First-principles data

compound	space group	case	functional	result	observed
orthorhombic BaBiO2Cl	Cmcm, no. 63	temp. 600 K	r2SCAN	κL 1.8 W/(m K); phonon thermal conductivity of the isotopically pure crystal 1.8 W/(m K); lattice thermal conductivity at a grain size of 100 nm 1.6 W/(m K); thermal diffusivity α (lattice only) 1.0 mm²/s; CV/V 1.81 MJ/(m³ K); anharmonic phonon line width in % of frequency (heat-capacity-weighted average) 6.7	-
benitoite-type TlGe3TaO9	-	temp. 300 K	r2SCAN	a-axis lattice thermal conductivity 0.75 W/(m K); LTC along the b-axis 0.75 W/(m K)	-
monoclinic ZrSnO4	C2/c, no. 15	temp. 600 K	r2SCAN	a-axis lattice thermal conductivity 4.2 W/(m K); LTC along the b-axis 2.7 W/(m K); κL along c 3.7 W/(m K)	-
rhombohedral PbZnF6	R-3, no. 148	temp. 300 K	r2SCAN	κL 4.2 W/(m K); phonon thermal conductivity of the isotopically pure crystal 4.2 W/(m K); lattice thermal conductivity at a grain size of 100 nm 3.3 W/(m K); thermal diffusivity α (lattice only) 1.6 mm²/s; CV/V 2.59 MJ/(m³ K); anharmonic phonon line width in % of frequency (heat-capacity-weighted average) 4.7	-
trigonal ErCrTeO6	P-31c, no. 163	temp. 300 K	r2SCAN+U	a-axis lattice thermal conductivity 13 W/(m K); LTC along the b-axis 13 W/(m K); κL along c 11 W/(m K)	-
monoclinic SrTaF7	P2_1/m, no. 11	temp. 300 K	r2SCAN	κL 1.1 W/(m K); phonon thermal conductivity of the isotopically pure crystal 1.1 W/(m K); lattice thermal conductivity at a grain size of 100 nm 1.0 W/(m K); thermal diffusivity α (lattice only) 0.43 mm²/s; CV/V 2.62 MJ/(m³ K); anharmonic phonon line width in % of frequency (heat-capacity-weighted average) 5.3	-
rhombohedral Mg2Cr3TiS8	R-3m, no. 166	temp. 600 K	r2SCAN	κL 6.1 W/(m K); phonon thermal conductivity of the isotopically pure crystal 6.1 W/(m K); lattice thermal conductivity at a grain size of 100 nm 3.8 W/(m K); thermal diffusivity α (lattice only) 2.9 mm²/s; CV/V 2.09 MJ/(m³ K); anharmonic phonon line width in % of frequency (heat-capacity-weighted average) 1.7	-
triclinic Sr4Zr4O11	P1, no. 1	temp. 300 K	r2SCAN	κL 2.3 W/(m K); phonon thermal conductivity of the isotopically pure crystal 2.3 W/(m K); lattice thermal conductivity at a grain size of 100 nm 1.9 W/(m K); thermal diffusivity α (lattice only) 0.96 mm²/s; CV/V 2.36 MJ/(m³ K); anharmonic phonon line width in % of frequency (heat-capacity-weighted average) 4.6	-
monoclinic Cs3AlTe3	P2_1/c, no. 14	temp. 300 K	r2SCAN+rVV10	κL 0.23 W/(m K); phonon thermal conductivity of the isotopically pure crystal 0.23 W/(m K); lattice thermal conductivity at a grain size of 100 nm 0.22 W/(m K); thermal diffusivity α (lattice only) 0.26 mm²/s; CV/V 0.91 MJ/(m³ K); anharmonic phonon line width in % of frequency (heat-capacity-weighted average) 6.2	-
NaCdAlF6	Pnma	at 300 K	r2SCAN	a-axis lattice thermal conductivity 1.4 W/(m K); LTC along the b-axis 3.3 W/(m K); κL along c 1.5 W/(m K)	-
rhombohedral Sr3FeScO6	R-3c, no. 167	temp. 600 K	r2SCAN+U	a-axis lattice thermal conductivity 2.3 W/(m K); LTC along the b-axis 2.3 W/(m K); κL along c 5.1 W/(m K)	-
Cu3VTe2S2	Cmm2	at 300 K	r2SCAN	a-axis lattice thermal conductivity 8.5 W/(m K); LTC along the b-axis 8.0 W/(m K); κL along c 7.5 W/(m K)	-
monoclinic Fe(SeO3)F	P2_1/c, no. 14	temp. 600 K	r2SCAN+U	κL 2.4 W/(m K); phonon thermal conductivity of the isotopically pure crystal 2.5 W/(m K); lattice thermal conductivity at a grain size of 100 nm 2.0 W/(m K); thermal diffusivity α (lattice only) 0.82 mm²/s; CV/V 2.97 MJ/(m³ K); anharmonic phonon line width in % of frequency (heat-capacity-weighted average) 4.8	-
Na2ZnB6O11	C2/c	at 300 K	r2SCAN	κL 1.2 W/(m K); phonon thermal conductivity of the isotopically pure crystal 1.2 W/(m K); lattice thermal conductivity at a grain size of 100 nm 1.2 W/(m K); CV/V 2.24 MJ/(m³ K)	-
tetragonal AgAl3As2Se2	P-4m2, no. 115	temp. 600 K	r2SCAN	κL 1.2 W/(m K); phonon thermal conductivity of the isotopically pure crystal 1.2 W/(m K); lattice thermal conductivity at a grain size of 100 nm 1.1 W/(m K); thermal diffusivity α (lattice only) 0.73 mm²/s; CV/V 1.70 MJ/(m³ K); anharmonic phonon line width in % of frequency (heat-capacity-weighted average) 6.0	-
Ca5Al2Sb6	Pbam	at 300 K	r2SCAN+rVV10	κL 1.9 W/(m K); phonon thermal conductivity of the isotopically pure crystal 2.0 W/(m K); lattice thermal conductivity at a grain size of 100 nm 1.4 W/(m K); thermal diffusivity α (lattice only) 1.4 mm²/s; CV/V 1.36 MJ/(m³ K); anharmonic phonon line width in % of frequency (heat-capacity-weighted average) 1.6	thermal conductivity = 1.5 W/(m K) (polycrystal, 305 K, less the electrons' part)
tetragonal NaZnAs	P4/nmm, no. 129	temp. 300 K	r2SCAN	a-axis lattice thermal conductivity 3.1 W/(m K); LTC along the b-axis 3.1 W/(m K); κL along c 1.7 W/(m K)	-
trigonal AgZnRhF6	P-31c, no. 163	temp. 300 K	r2SCAN	κL 1.7 W/(m K); phonon thermal conductivity of the isotopically pure crystal 1.7 W/(m K); lattice thermal conductivity at a grain size of 100 nm 1.5 W/(m K); thermal diffusivity α (lattice only) 0.69 mm²/s; CV/V 2.52 MJ/(m³ K); anharmonic phonon line width in % of frequency (heat-capacity-weighted average) 3.6	-
tetragonal AgNi2VS4	P-42m, no. 111	temp. 600 K	r2SCAN	a-axis lattice thermal conductivity 0.91 W/(m K); LTC along the b-axis 0.91 W/(m K); κL along c 0.66 W/(m K)	-
orthorhombic Ca5TaN5	Pbcm, no. 57	temp. 300 K	r2SCAN	κL 4.0 W/(m K); phonon thermal conductivity of the isotopically pure crystal 4.0 W/(m K); lattice thermal conductivity at a grain size of 100 nm 3.0 W/(m K); thermal diffusivity α (lattice only) 1.9 mm²/s; CV/V 2.08 MJ/(m³ K); anharmonic phonon line width in % of frequency (heat-capacity-weighted average) 1.9	-
monoclinic K3Tb(PO4)2	P2_1/m, no. 11	temp. 300 K	r2SCAN	a-axis lattice thermal conductivity 1.0 W/(m K); κL along c 1.4 W/(m K)	-
rhombohedral MgSn(BO3)2	R-3, no. 148	temp. 600 K	r2SCAN	a-axis lattice thermal conductivity 8.3 W/(m K); LTC along the b-axis 8.3 W/(m K); κL along c 5.7 W/(m K)	-
rhombohedral BTe	R-3m, no. 166	temp. 300 K	r2SCAN+rVV10	a-axis lattice thermal conductivity 76 W/(m K); LTC along the b-axis 76 W/(m K); κL along c 2.9 W/(m K)	-
stronadelphite (Sr5(PO4)3F)	-	temp. 300 K	r2SCAN	a-axis lattice thermal conductivity 1.3 W/(m K); LTC along the b-axis 1.3 W/(m K); κL along c 1.4 W/(m K)	thermal conductivity = 2 W/(m K) (single crystal), thermal conductivity = 2 W/(m K) (undoped)